Calculations on the (001) surface of orthorhombic C4H6MnO6 in P212121, no. 19 (terminated by H (out of H3O2) over H2O2 (out of H3O2) and MnO) with r2SCAN+U+rVV10 yield an empty surface states below conduction bottom of 0.30 eV and a tensile surface stress averaged over directions of -0.2 N/m.
With r2SCAN+U, we obtain for triclinic CsK2Fe3(P2O7)2Cl in P-1, no. 2 an elastic constant (C44) of 25.6 GPa, an elastic constant (C55) of 22.6 GPa, an elastic constant (C66) of 29.4 GPa, an elastic constant (C14) of 3.3 GPa, an elastic constant (C15) of 6.3 GPa and an elastic constant (C16) of -2.6 GPa.
Calculations on monoclinic MgBi2O6 in C2/m, no. 12 with r2SCAN yield a volume of 12.0 Å³ per atom.
With r2SCAN+rVV10, we obtain for monoclinic La6IrP2Se3 in C2/m, no. 12 an elastic constant (C46) of -6.3 GPa.
With N12, we obtain for tetragonal Cu2YGaSe4 in I-42m, no. 121 an elastic constant C33 of 61.51 GPa, an elastic constant C44 of 15.37 GPa, a Poisson's ratio (Hill average) of 0.402, a longitudinal speed of sound in a polycrystal of 3.779 km/s, a transverse speed of sound in a polycrystal of 1.528 km/s and an elastic Debye temperature of 179.3 K.
With r2SCAN, we obtain for orthorhombic ordered ScHf0.5Zr0.5 in Pmm2, no. 25 a field gradient Vzz (Hf) of -11.1 ×10²¹ V/m², a field gradient's asymmetry (Hf) of 0.29, a quadrupole coupling size (Hf) of 908 MHz, a highest NQR line (Hf) of 193 MHz, a field gradient Vzz (Zr) of 3.45 ×10²¹ V/m² and a field gradient's asymmetry (Zr) of 0.68.
With the RPA on parting layers (on PBEsol's orbitals, with r2SCAN+D4's spacing and relaxation), we obtain for AsSe2 in C2/m an exfoliation energy by the RPA of 19.7 meV/Å².
Calculations on monoclinic C12H8AgN2O4 in P21/c, no. 14 with r2SCAN+rVV10 yield a bulk modulus of 22 GPa.
Calculations on tetragonal Pd15AuSn4 in P4/mmm, no. 123 with r2SCAN yield an absorption of a small sphere in water (400 to 700 nm) of 15 μm²/μm³ and an absorption of a small sphere in water (700 to 1350 nm) of 3.7 μm²/μm³.
Calculations on monoclinic K2Al2P2S in C2/m, no. 12 with PET-OMat-S (machine-learned potential) yield a volume of 25.0 Å³ per atom.
With PET-OMAD-S (machine-learned potential), we obtain for Pb5SnS2Te4 in Pm (-3.6% biaxial strain in the (100) plane) a volume of 29.3 Å³ per atom.
With DD-RSH-CAM with spin-orbit coupling, we obtain for monoclinic Ca2Zr3O8 in C2/m, no. 12 a calculated band gap of 7.02 eV.
With r2SCAN, we obtain for Li6IrO6 in R-3 a Neel temperature of 43 K, a mean field temperature of 69 K, a Curie Weiss temperature of -111 K, a magnon bandwidth of 13 meV, a fastest magnon speed of 6.5 km/s and a slowest magnon speed of 2.4 km/s.
Calculations on orthorhombic Sc3Ir3Co3Al2In in Imm2, no. 44 with PBEsol yield a formation energy of -0.65 eV per atom.
Calculations on the (001) surface of monoclinic tellurium trioxide (TeO3) in C2/m, no. 12 (terminated by 3 O over 2 Te) with r2SCAN+rVV10 yield an outer atoms move out from slab middle (O) of 0.01 Å.
With PET-OMat-S (machine-learned potential), we obtain for PdLi6 in R-3m (remark: without LO-TO splitting) a highest zone-center phonon frequency of 385 cm⁻¹.
Calculations on tetragonal SrAgGa6 in P4/mmm, no. 123 with r2SCAN yield a permittivity at 633 nm (ε1) of -4.5 and a permittivity at 633 nm (ε2) of 21.
With r2SCAN+rVV10, we obtain for orthorhombic CsLiThSe3 in Cmcm, no. 63 a mean electron effective mass of 0.91 electron masses.
Calculations on the Zn–Ga complex (ZnIn–GaIn) in bixbyite indium oxide with r2SCAN (remark: the host may rearrange around Ga_In–Zn_In(+1); the host may rearrange around Zn_In(+1)) yield a binding energy (positive if they attract) (Ga_In(0) + Zn_In(+1) → Ga_In–Zn_In(+1)) of 0.06 eV.
Calculations on an O vacancy defect (VO) in rhombohedral Al3O3N in R-3m, no. 166 (at the chemical potential limit most favorable to the defect) with r2SCAN with HSE06 band edges yield a formation energy with Fermi level at valence band top (charge +2) of -3.07 eV, a formation energy with Fermi level at valence band top (charge +1) of -0.91 eV, a formation energy with Fermi level at valence band top (charge 0) of 1.67 eV, a formation energy with Fermi level at valence band top (charge -1) of 7.37 eV and a formation energy with Fermi level at valence band top (charge -2) of 13.56 eV.
Calculations on MgAl2Te4 in I-4 with derived from diffusion Monte Carlo on cohesion (with LDA's fixed nodes) and from the RPA on formation and cohesion (on r2SCAN's orbitals) yield a shortfall of the RPA's cohesive energy of 0.23 eV per atom.
With r2SCAN+rVV10, we obtain for monoclinic germanium(IV) sulfate (Ge(SO4)2) in C2/c, no. 15 (300 K) a median free path (heat carriers) of 13 nm, a median speed (heat carriers) of 2.6 km/s and a median lifetime (heat carriers) of 4.9 ps.
Calculations on a Mn-for-Ag substitution (MnAg) (site 2 of 4) in monoclinic Ag4HgGe2S7 in Cc, no. 9 (1-in-8 replacement) with PET-OMat-S (machine-learned potential) yield a substitution energy of -0.52 eV.
With HSE06+D3, we obtain for a sheet of Ga4TeS3 in Cm (1 layer) (remark: doubtful) a surface electron affinity of 3.41 eV.
With HSE06 + SOC, we obtain for conduction-band electrons in orthorhombic Cs2Pt3S4 in Fmmm, no. 69 a Seebeck coefficient at 300 K (doping 1e+18 per cm³) of -669 μV/K, a Seebeck coefficient at 300 K (doping 1e+19 per cm³) of -471 μV/K, a Seebeck coefficient at 300 K (doping 1e+20 per cm³) of -279 μV/K and a Seebeck coefficient at 300 K (doping 1e+21 per cm³) of -106 μV/K.
Calculations on kyanite-type Al2GeO5 in P-1, no. 2 with r2SCAN yield a nearest neighbours (Ge–O) of 1.74 Å and a nearest neighbours (Al–O) of 1.83 Å.
Calculations on orthorhombic Cs2CdSn3Se8 in P212121, no. 19 with LAK yield a lattice constant a of 8.154 Å, a lattice constant b of 13.164 Å and a lattice constant c of 19.027 Å. When Cs2CdSn3Se8 (P212121) is measured, a = 7.934, b = 12.734, c = 18.539 Å (293 K, diffraction, on the paper's own axes).
With PBEsol, we obtain for tetragonal cadmium tin nitride (CdSnN2) in I-42d, no. 122 a lowest optical phonon at the zone centre (negative if imaginary) of 99.33 cm⁻¹.
Calculations on monoclinic La8Zn2Si in C2/m, no. 12 with r2SCAN yield a reflectance (450 nm) of 64 %, a reflectance (550 nm) of 66 %, a reflectance (633 nm) of 65 % and a reflectance (650 nm) of 65 %.
Calculations on trigonal NaFeCrF6 in P321, no. 150 with r2SCAN+U yield an electrons per atom (filled shells, Fe 3d) of 6.1, a band centre from the valence band top (filled shells, Fe 3d) of -3.35 eV, an electrons per atom (filled shells, Cr 3d) of 3.9, a band centre from the valence band top (filled shells, Cr 3d) of -3.51 eV, an electrons per atom (filled shells, F 2p) of 5.7 and a band centre from the valence band top (filled shells, F 2p) of -5.22 eV.
With HSE06, we obtain for a Cl self-interstitial (Cl_i) in orthorhombic scandium oxychloride (ScOCl) in Pmmn, no. 59 a transition level above valence band (+1/0) of 1.92 eV, a transition level below conduction band (+1/0) of 4.07 eV, a transition level above valence band (0/-1) of 2.15 eV and a transition level below conduction band (0/-1) of 3.85 eV.
With r2SCAN, we obtain for tetragonal TaRhIrGa in I-4m2, no. 119 a resistivity times mean free path along worst axis of 72.6 ×10⁻¹⁶ Ω m².